Simulation summary

We ran r²SCAN+rVV10 on BiSbTe3 in R3m and found that its energy cost of exfoliation per unit area (ΔE_exf) is 19.4 meV Å⁻² and its E_exf (no vdW term) is 5.2 meV Å⁻².

When GaV2O4 in I4_1/amd is calculated with r²SCAN+U, the maximum on-site magnetic moment is 1.82 μB and the μ_0M_s is 0.00 T.

We ran r2SCAN on nickel(II) selenite in Pnma and found that its density is 5.66 g/cm^3 and its E_coh is 4.12 eV per atom.

We ran PBEsol on Ca2MgPd2 in Immm and found that its phonon-limited resistivity along the most conductive direction at room temperature is 5.79 micro-ohm cm, its resistivity anisotropy ρ_max/ρ_min is 1.45 and its electrical resistivity of a square nanowire 8 nm wide at room temperature is 17.2 micro-ohm cm.

We ran PBE on CrU2N3 in Immm and found that its net magnetic moment μ is 0.33 μ_B/atom.

When an isolated sheet of Pt3S2Se4 in C2/m (1 layer thick) is calculated with PBE+D3(BJ), the cleavage energy is 0.60 J m-2.

When CaMg3Mn4O12 in Im-3 is calculated with r²SCAN+U, the elastic shear modulus is 132 GPa and the elastic modulus is 328 GPa.

When a sheet of AsI3 in P-31m (3 layers) is calculated with PBE+D3(BJ), the cleavage energy is 0.22 J m-2.

When Sn at the In position in In2Al2S5O in C2 (x_Sn = 12.5%) is calculated with r2SCAN (remark: doubtful: the moment doesn't fit the electron count, so bands are partly filled on this k-mesh), the M_tot per cell is 0.889 μB and the largest on-site spin moment is 0.151 μB.

We ran r2SCAN on SrLuGaO4 in Pnma and found that its calculated energy gap is 3.70 eV.

When ScGaO3 in P6_3/mmc is calculated with HSE06, the calculated energy gap is 4.71 eV.

We ran r²SCAN+U on Li2CrO3 in Cm and found that its ΔE_f is -2.11 eV per atom.

We ran r²SCANh on LiBeB3N4 in C2 and found that its ΔE_f is -1.22 eV per atom.

When WSeTe in P63mc (+1.5% biaxial strain in the (0001) plane) is calculated with PBE+D3(BJ), the cell volume per atom is 22.4 Å³/atom.

When Cu2PtCl6 in R-3 is calculated with HSE06, the calculated energy gap is 1.97 eV.

When Sr3PuN4 in Fmm2 is calculated with r2SCAN, the maximum on-site magnetic moment is 2.10 μB, the μ_0M_s is 0.17 T and the energy change from FM to the most stable non-FM ordering is 2 meV per magnetic atom.

When YbSnGe in Cmcm is calculated with r2SCAN, the electrical resistivity at 300 K is 23.7 micro-ohm cm.

We ran HSE06 on Lu2O3 in Pnma and found that its calculated energy gap is 4.37 eV. In the lab, Lu2O3 (Ia-3) shows a band gap of 5.5 eV (optical edge).

We ran r²SCAN+rVV10 on SbAsTe2I2 in P3m1 and found that its density is 5.74 g/cm^3, its E_hull (compound itself excluded from the hull) is 11 meV atom⁻¹ and its E_coh is 2.48 eV per atom.

We ran r²SCAN+rVV10 on hexagonal lanthanum sesquioxide in P-3m1 and found that its bulk modulus B is 125 GPa. Measurements on it find a bulk modulus of 113 GPa (powder, high-pressure equation of state).

When Bi2TiO5 in Cmc2_1 is calculated with PBE, the ΔE_f is -1.92 eV per atom.

We ran RPBE on Mg5Se2Te3 in I-4m2 and found that its calculated lowest direct band-gap energy E_dir is 2.183 eV.

We ran PBEsol on HSE06 bands + SOC on SnGeO4 in I-4m2 and found that its isotropically averaged electron mobility μ_e at room temperature is 235.6 cm² V⁻¹ s⁻¹, its electron mobility perpendicular to the c axis at room temperature is 224.5 cm² V⁻¹ s⁻¹, its μ_n (∥ c, T = 300 K) is 257.8 cm² V⁻¹ s⁻¹, its mean μ_e in the strained plane at room temperature is 241.2 cm² V⁻¹ s⁻¹ and its μ_e,⊥(300 K) along the strain-plane normal is 224.5 cm² V⁻¹ s⁻¹.

When rocksalt stannous selenide is calculated with r²SCAN+rVV10, the net magnetic moment μ is 0.00 μ_B/atom.

When ScIr2In in Fm-3m is calculated with PBEsol, the density is 13.92 g/cm^3 and the density of states at the Fermi energy is 0.12 per eV per atom.

When Ba2NI in P-3m1 is calculated with r²SCAN+rVV10, the cell volume per atom is 30.6 Å³/atom.

We ran RPBE on NbTiMo2 in Fm-3m and found that its electronic density of states near the Fermi level (within about 0.2 eV) is 1.077 states/eV per atom and its average Fermi velocity is 5.122 10⁵ m/s.

We ran r2SCAN on Ti3Cr4As7 in R-3m and found that its ΔE_f is -0.68 eV per atom.

When NbW7 in Im-3m is calculated with PBEsol, the electronic density of states near the Fermi level (within about 0.2 eV) is 0.432 states/eV per atom.

When GeSi7 in P-4m2 is calculated with PBEsol (remark: without LO-TO splitting), the highest phonon wavenumber at q = 0 (without LO–TO splitting) is 499 cm-1.

We ran r²SCAN+rVV10 on Na2Li4S3 in Amm2 and found that its density is 1.96 g/cm^3 and its E_coh is 3.38 eV per atom.

We ran PBEsol on GaAlSb2 in P3m1 and found that its ΔE_f is -0.11 eV per atom.